Computed values

Al2 Au1 Ba1 [R-3m] by DFT (r2SCAN) → V/N 26.1 Å³/atom
Cs3CeY2S6 [C2/m] by r2SCAN+rVV10 → V/N 29.6 Å³/atom
BeSnP2 [I-42d] by DFT (r2SCAN) → V/N 19.9 Å³/atom
Ag1 Ba1 Na1 S4 Sn1 [I-4], at p = 1 GPa by r2SCAN+D3(BJ) → V/N 24.8 Å³/atom
Co4 Fe1 Si2 Ti1 [P4/mmm] by DFT (r2SCAN) → V/N 11.3 Å³/atom
Ca5Bi6NiO12Cl6 [Amm2] by DFT (r2SCAN) → V/N 18.5 Å³/atom
xenotime-type lutetium arsenate by DFT (r2SCAN) → V/N 12.7 Å³/atom; vs lab value: volume 12.53 Å³/atom (diffraction)
Ge2Si5H2 [Pm] by r2SCAN+D4 → V/N 22.6 Å³/atom
BiTe [F-43m] by OFR2 → V/N 44.8 Å³/atom; vs lab value: BiTe (P-3m1): volume 33.94 Å³/atom (diffraction)
Ni1 Si3 Y1 [Cmmm], NM calculation by DFT (r2SCAN) → V/N 16.2 Å³/atom; vs lab value: Ni1 Si3 Y1 (Amm2): volume 16.59 Å³/atom (diffraction)
Cd1 Pb2 S2 Se2 Sn1 [Pm], biaxially strained by +0.8% in the (100) plane by MACE-MPA-0 (machine-learned potential) → V/N 26.6 Å³/atom
TaCoIr [P63/mmc] by r2SCAN+rVV10 → V/N 13.7 Å³/atom
Na4ZnO3 [Cc] by DFT (r2SCAN) → V/N 14.7 Å³/atom
Co1 Fe2 Ni2 Pt1 [P4mm], biaxially strained by -2.4% in the (110) plane by HISS (remark: doubtful: it relaxed to a cell whose proportions differ from the given one's by over 8%) → V/N 12.8 Å³/atom
Cs11 O13 Sb3 [P-1] by DFT (r2SCAN) → V/N 26.7 Å³/atom
Cs6CdS4 [P63mc] by r2SCAN+rVV10 → V/N 37.5 Å³/atom
Ag1 B1 Se2 [Cc] by DFT-PBEsol → V/N 22.2 Å³/atom
ordered ZnSe0.5S0.5 [P-4m2], 1:1 superlattice by DFT (r2SCAN) → V/N 21.1 Å³/atom
Hf1 Pt6 Sc1 [Fm-3m] by DFT (r2SCAN) → V/N 15.9 Å³/atom
C6H14N4O4S [C2/c] by r2SCAN+rVV10 → V/N 8.3 Å³/atom
F2 O9 Pb2 Ti4 [C2/m] by DFT-PBEsol → V/N 12.3 Å³/atom
ordered Mg0.5Cd0.25Zn0.25Te [Pmm2] by DFT (r2SCAN) → V/N 32.8 Å³/atom
Al1 La1 Pd1 [P-6m2] by MS-PBEl → V/N 23.5 Å³/atom
Au1 Cu1 Ta1 [P-6m2] by DFT-PBEsol → V/N 15.1 Å³/atom
As1 Ca4 Cs1 P2 [P4/mmm] by DFT (r2SCAN) → V/N 35.2 Å³/atom
O5 Os2 [C2/m] by DFT (r2SCAN) → V/N 12.9 Å³/atom
C5HF4N [Pnma] by r2SCAN+rVV10 → V/N 11.1 Å³/atom; vs lab value: volume 11.86 Å³/atom (100 K, diffraction)
SrAl2As2 [P63/mmc] by DFT (r2SCAN) → V/N 24.8 Å³/atom
Ge2 Ni10 O16 Sb1 [R-3m] by DFT (r2SCAN) → V/N 10.1 Å³/atom
Pd4 Se1 W5 [P4/mmm] by DFT (r2SCAN) → V/N 15.6 Å³/atom
KTaAs2 [I-42d] by LAK → V/N 34.4 Å³/atom
CaCd7O8 [P3m1] by vdW-DF2 → V/N 18.1 Å³/atom